DFT results

rhombohedral LiWO3 (#161) / r2SCAN / volume: 10 Å³/atom
RhCdPb (Pnma) / r2SCAN / shear modulus: 24 GPa / Young's modulus: 67 GPa
monoclinic wolframite ScNbO4 / r²SCANh / volume: 12 Å³/atom
NaLuS2 (R-3m) / HSEsol / theoretical least direct gap: 4.21 eV / density: 5.12 g/cm³ / energy above competing phases: -174 meV/atom
tetragonal Na5(CN2)2(N3) (#139) / r2SCAN / theoretical band gap: 3.3 eV
hexagonal TiAgAl2 (#187) / r2SCAN / density of states within about 0.2 eV of the Fermi level: 0.446 states/eV per atom / mean Fermi velocity: 3.981 10⁵ m/s / shear modulus (Hill average): 66.76 GPa / Young's modulus (Hill average): 167.6 GPa / elastic constant C11: 190.1 GPa / elastic constant C12: 73.41 GPa
Sc4B5C3 (Pmm2) / PBE / volume: 9 Å³/atom
Ce2ScB4 (R-3m) / PBE / density: 6.27 g/cm³ / energy above competing phases: 1 meV/atom / cohesive energy: 5.99 eV/atom / states at Fermi level: 1.10 per eV per atom
hexagonal InHf4N3 (#194) / r2SCAN / magnetic moment: 0.0 μB/atom
cubic Sr2PdH6 (#225) / r2SCAN / formation energy: -0.5 eV/atom
rock-salt RbI (Fm-3m) / PBEsol / lattice constant a: 7.300 Å / density: 3.626 g/cm³ / mean distance to the nearest neighbour: 3.650 Å / mean distance from I to its 6 nearest neighbours: 3.650 Å [observed: a = 7.32 Å (rocksalt), density = 3.55 g/cm³ (cubic, 298 K)]
tetragonal NaMnAs (#129) / r2SCAN / density-of-states mass of the electrons: 2.60 mₑ / electron mass in the lightest direction: 1.27 mₑ / electron mass in the heaviest direction: 1.60 mₑ / electrons' distance to the next band at their edge: 0.00 eV / density-of-states mass of the holes: 2.58 mₑ / hole mass in the lightest direction: 0.47 mₑ
cubic CdCo2Ge (#225) / SCAN / formation energy: 0.2 eV/atom
monoclinic Ca2Ge3Te5 (#8) / HSE06 / theoretical least direct gap: 1.34 eV
NbC (P-6m2), on the lattice of WC / r2SCAN / resistivity times mean free path, ρλ (in the basal plane): 6.565 10⁻¹⁶ Ω m² / resistivity times mean free path, ρλ (along c): 7.216 10⁻¹⁶ Ω m²
orthorhombic ZrSCl (#59) / PBEsol / volume: 23 Å³/atom
Sr2Br3 (C2/m) / HSEsol / volume: 39 Å³/atom
trigonal K2PdC2 (#164), ε_[0001] = +0.5%, uniaxial / PET-OMAD-S (machine-learned potential) / energy relative to the unstrained cell: 0.473 meV/atom / uniaxial stress, positive in tension: 1.279 GPa
wurtzite CdS (#186) / PBEsol / elastic constant C33: 94.56 GPa / elastic constant C44: 14.93 GPa / Poisson's ratio (Hill average): 0.372 / longitudinal speed of sound in a polycrystal: 4.174 km/s / transverse speed of sound in a polycrystal: 1.886 km/s / elastic Debye temperature: 217.0 K [observed: C33 = 93.61 GPa (hexagonal, single crystal, 298 K), C44 = 14.9 GPa, Poisson's ratio = 0.38 (hexagonal, 293 K, polycrystal average from single-crystal data), longitudinal speed of sound = 4500 m/s, or 4.5 km/s (hexagonal, point group 6mm, single crystal, extensional mode), transverse speed of sound = 1.76 km/s, Debye temperature = 219 K]
monoclinic PbCl4 (#15) / r²SCAN+rVV10 / depth of the polar well: 0.0 meV per atom / barrier to reversing the polarisation: 0.0 meV per atom
SrCd3Ge (I4mm) / r2SCAN / volume: 25 Å³/atom
Y2S3 (Pnma) / r2SCAN / formation energy: -2.4 eV/atom [observed: Y2S3 (P21/m): formation enthalpy = -1180 kJ/mol (298 K)]
cubic MgAu6Sb (#225) / r²SCAN+rVV10 / shear modulus: 11.7 GPa / Young's modulus: 34 GPa
CsAu (Pm-3m), -1.2% uniaxial strain along [001] / r2SCAN / hole mass (harmonic mean over directions): 0.180 m_e
rhombohedral GeC (#166), (0001)-plane biaxial strain: -2.4% / PBEsol / elastic constant C44: 87.44 GPa / energy relative to the unstrained cell: 21.24 meV/atom / mean in-plane stress, positive in tension: -12.00 GPa / Poisson's ratio (Hill average): 0.226 / longitudinal speed of sound in a polycrystal: 7.867 km/s / transverse speed of sound in a polycrystal: 4.682 km/s
monoclinic KBS3 (#14) / r2SCAN / bulk modulus: 20 GPa
monoclinic LaSbO3 (#14) / r2SCAN / volume: 17 Å³/atom
monoclinic Ti3Se2S2Cl4 (#10) / HSEsol / volume: 23 Å³/atom
tetragonal LaCu2Si2 (#139) / r2SCAN / density: 6.28 g/cm³ / cohesive energy: 4.83 eV/atom / states at Fermi level: 0.28 per eV per atom
RuNbN2 (P-3m1) / PBEsol / density: 8.927 g/cm³ / mean distance to the nearest neighbour: 2.105 Å / lattice constant a: 3.027 Å / lattice constant c: 10.41 Å / mean distance from the Ru site to its 6 nearest neighbours: 2.196 Å
rhombohedral La7Pt4As6 (#166) / r2SCAN / density: 8.26 g/cm³ / energy above competing phases: 21 meV/atom / cohesive energy: 5.54 eV/atom / states at Fermi level: 0.29 per eV per atom
theta-TaN (P-6m2) / r2SCAN / volume: 11 Å³/atom [observed: volume = 10.78 Å³/atom (diffraction)]